First-principles data

NpK2SbO6 (Fm-3m) by r2SCAN → sizes of spin moments (with spin-orbit coupling, Np) 1.65 μB, net spin moment (with spin-orbit coupling) 1.85 μB per formula unit
W2InAgO8 (P2/c), absolute temperature 300 K by r2SCAN → frequency below which heat is carried (50%) 52 cm-1, frequency below which heat is carried (90%) 283 cm-1
glassy Ge16Se84 by HSE06 (remark: a learned potential made the glass) → calculated gap without tail states 2.311 eV
tetragonal Sn3Ru2 by r2SCAN → shear modulus 63.8 GPa, Young's modulus 166 GPa, Poisson ratio 0.30, density 9.69 g/cm³, hydrostatic bulk modulus 139 GPa, universal anisotropy index 0.39
In3NiSc12 (P4/mmm) by r2SCAN → states at the Fermi level per eV per atom of its element (Sc 3d) 0.89, states at the Fermi level per eV per atom of its element (Ni 3d) 0.54, states at the Fermi level per eV per atom of its element (In 5s) 0.006, states at the Fermi level per eV per atom of its element (In 5p) 0.24
1T-PdSe2, +1.5% shear deformation between [0001] and [1-100] by r2SCAN → lowest optical phonon at the zone centre (negative if imaginary) 131.3 cm⁻¹
C5H6O3 (P2_12_12_1) by r²SCAN+rVV10 → volume 8.6 Å³/atom; vs measured: volume = 9.58 Å³/atom (240 K, diffraction)
C12H36Cl2P4W (I-42m) by r²SCAN+rVV10 → energy above hull 48 meV/atom, cohesive energy 3.92 eV/atom, density 1.77 g/cm³, formation energy with spin-orbit coupling -0.251 eV/atom
Ir3NiLa2Si4 (P-4m2) by r2SCAN → calculated band gap 0.00 eV
R-3c RhF3(0001)/P2_12_12_1 As2O5(101) by r²SCAN+rVV10 with HSE06 band edges → valence offset (film less substrate) 1.59 eV, conduction offset (film less substrate) 1.00 eV
ZrMnBa2S6 (P2_1/c) by HSE06 → calculated band gap 0.10 eV
C30H10Eu4O26 (P-1) by r²SCAN+rVV10 → magnetisation 0.37 T